First-principles data

* GaAl2Se3 [No. 12]: HSE06+D3 calculated smallest direct gap 2.683 eV
* C6H8Cl2N2Pd [P2/c], +2% biaxial strain in the (010) plane: B3LYP calculated smallest direct gap 3.450 eV
* LuAgSe2 [No. 113]: HSEsol calculated smallest direct gap 1.849 eV
* BaSrTi2Sn4O12 [No. 107], -2% equibiaxial strain in (001): MVS calculated smallest direct gap 1.904 eV
* 1T-HfSe2 [No. 164]: r2SCAN+rVV10 calculated smallest direct gap 1.780 eV [measured: smallest direct gap 2.02 eV (1T, reflectivity)]
* SrCu2SiS3Se [No. 1], +0.8% equibiaxial strain in (001): PBEsol calculated smallest direct gap 1.528 eV
* Sc2AlGaN4 [No. 12]: r2SCAN calculated smallest direct gap 2.058 eV
* PbCdTe2 [No. 156]: GLLB-SC calculated smallest direct gap 2.067 eV
* W4SeTe7 [No. 6], +0.8% uniaxial deformation along [100]: HSE06@PBE calculated smallest direct gap 1.186 eV
* Cs2ZnGeTe4 [No. 121], at the lattice parameters of Cs2ZnSnTe4: evGW0@PBEsol calculated smallest direct gap 2.430 eV
* ScAgS2 [No. 164], at the lattice parameters of ScAgSe2: HSE06 calculated smallest direct gap 2.816 eV
* HgGa2S2Se2 [No. 5], [100]–[010] shear strain: +3%: ωB97X calculated smallest direct gap 6.402 eV